At the r²SCAN level, hexagonal ScAg₅ [P6̄2m] shows a mean atomic volume of 18 Å³/atom.

According to r2SCAN+D3(BJ), the Hg_In defect (next to 1 In and 3 Se) in monoclinic In₂GaSe₃ [C2/m] (1 in every 12 substituted) has a unit-cell parameter a of 11.13 Å, a unit cell dimension b of 3.995 Å, a length of lattice vector c of 14.92 Å, a ⟨d⟩ from the doped site to its 4 NNs of 2.740 Å and a relative change in volume per atom of 0.571 %.

At the r²SCAN level, cubic Ce₃Al [Pm3̄m] shows a mean atomic volume of 27 Å³/atom. Experiment gives Ce3Al (P63/mmc) a volume of 29.27 Å³/atom (diffraction).

At the r2SCAN+SOC level, n-type carriers in trigonal InTiSbO₆ [P3̄1c] shows an absolute Seebeck coefficient S(T = 300 K) at doping level N = 1e+18 cm⁻³ of -519 uV/K, an absolute Seebeck coefficient S(T = 300 K) at doping level N = 1e+19 cm⁻³ of -332 uV/K, an absolute Seebeck coefficient S(T = 300 K) at doping level N = 1e+20 cm⁻³ of -198 uV/K and an absolute Seebeck coefficient S(T = 300 K) at doping level N = 1e+21 cm⁻³ of -122 uV/K.

According to r2SCAN+U, monoclinic AgMnAs₂O₇ [C2] has a ⟨μ_spin(Mn)⟩ including induced moments of 4 μB.

At the HSE06 level, Ni on Hf's site in orthorhombic-I HfO2 [Pbca] shows a (3−/4−) defect level above the top of the valence band of 5.79 eV and a (3−/4−) defect level below the bottom of the conduction band of 0.17 eV.

At the HSE06 level, NiAu4Zn3 [P4/mmm] (remark: doubtful: it includes the strain energy of another functional's geometry) shows an enthalpy of formation of -0.2 eV atom⁻¹.

According to r2SCAN+rVV10 with HSE06 band edges, the Sb_Sn defect in monoclinic SnGeS₃ [P2₁/c] (remark: further charges may be stable) has an E_ZPL (electron capture, initial charge -2) of 1.10 eV, a reorganisation energy λ for electron capture by a centre of charge -2 of 0.65 eV, a mean phonon energy E_ph for capture of an electron by the -2 charge state of 23 meV, a S (Huang–Rhys, lower bound) for e⁻ capture at q = -2 of 27.8 and a classical barrier for nonradiative electron capture in the -2 charge state of 0.08 eV.

According to r²SCAN, triclinic Sc₄Ti₃O₁₂ [P1̄] has a Fröhlich polaron constant α of conduction electrons of 6.54 and an effective LO phonon energy ħω_LO of 82 meV.

According to r²SCAN, SrCoAl4 [Pmma] has a mean atomic volume of 19 Å³/atom.

At the r2SCAN+rVV10 level, monoclinic AuAlTe₂ [Cc] shows an E_exf per unit area of 16.7 meV Å⁻², an exfoliation energy of 85 meV atom⁻¹, a monolayer E_vac − E_VBM of 5.25 eV and an electron affinity (EA) of a single layer of 3.24 eV.

According to r2SCAN+rVV10, triclinic C₂₆H₃₈N₄O₈P₂ [P1̄] has an energy offset between the first and second valence bands of 0.25 eV.

At the r²SCAN level, TlBa2SbO6 [Fm-3m] shows a density-of-states mass of conduction electrons of 0.11 mₑ, an effective DOS N_c (T = 300 K) of 9.8e+17 cm^-3, a hole mass of 2.3 mₑ, a DOS effective mass m*_DOS (holes) of 7.3 mₑ, an effective density of states in the valence band at 300 K of 5e+20 cm^-3 and an energy offset between the first and second valence bands of 0.00 eV.

At the r²SCAN level, hexagonal Sr₅In₅Si [P6̄m2] shows a first-neighbor distance r(In–In) of 2.91 Å, a minimum strontium–indium bond distance d_min of 3.21 Å and a minimum strontium–silicon bond distance d_min of 3.47 Å.

At the r2SCAN+rVV10 level, I-42d ZnSnSb2(110) on Fm-3m Cs2TeCl6(110) shows an ideal work of separation of 0.18 J m⁻², a shortest interfacial contact distance of 2.49 Å and an interface dipole Δ of 0.20 eV.

According to HSE06+SOC, the In₀.₈₇₅Ga₀.₁₂₅As/InP interface (substrate: InP(001)) has a barrier height for electrons going from In₀.₈₇₅Ga₀.₁₂₅As to InP of 0.460 eV, a barrier height for holes going from In₀.₈₇₅Ga₀.₁₂₅As to InP of 0.555 eV, a theoretical bandgap of In₀.₈₇₅Ga₀.₁₂₅As of 0.369 eV and a theoretical bandgap of InP of 1.384 eV.

At the HSE06 level, rhombohedral Y₃MnFe₈ [R3m] shows a theoretical energy gap of 0.0 eV.

According to r2SCAN+rVV10, tetragonal Sn₃Te [P4/mmm] has a spectral extent of optical hyperbolicity of 0.00 eV and a mean imaginary dielectric constant ε₂ due to interband transitions at wavelengths of 800 to 2500 nm of 47.

At the r2SCAN+rVV10 level, hexagonal CsDyS₂ [P6₃/mmc] (remark: 4f levels left out) shows a formation energy relative to the convex hull of 0.0 meV atom⁻¹ and a density ρ of 5.25 g/cm3.

According to the study of a defect in DD-RSH-CAM (with r2SCAN's lattice and size correction), the Hᵢ defect in monoclinic Cu₂Nb₈O₂₁ [C2/m] has a donor level below the CBM (DD-RSH-CAM) of 0.66 eV, a depth of the deepest CTL from the closest band edge (DD-RSH-CAM functional) of 0.66 eV and a H⁺ interstitial formation energy for E_F at the top of the valence band (DD-RSH-CAM, chemical potential set by H₂ gas) of -1.39 eV.

At the rVV10 level, a nanosheet of monoclinic Hf₂Pt₂S₃Se₅ [Cm] (2 layers thick) shows an energy of cleavage of 0.5 J m⁻².

According to r2SCAN+U, HfVSi2O7 [C2] has a formation energy relative to the convex hull of 48 meV atom⁻¹, a density ρ of 5.15 g/cm3 and a ΔE_f with SOC of -3.143 eV atom⁻¹.

According to r2SCAN+rVV10, a (110)-oriented surface of tetragonal AgPb₄O₄Cl [P4/n] (top layer Pb, then O, from the bulk band edges) has an E_vac − E_CBM of 2.4 eV.

According to r2SCAN+rVV10, Rb2AgCaI5 [Cmc21] has a mean Bader atomic volume of rubidium of 29.2 Å^3, a mean Bader atomic volume of silver of 25.0 Å^3, a mean Bader atomic volume of calcium of 14.9 Å^3 and a mean Bader atomic volume of iodine of 51.9 Å^3.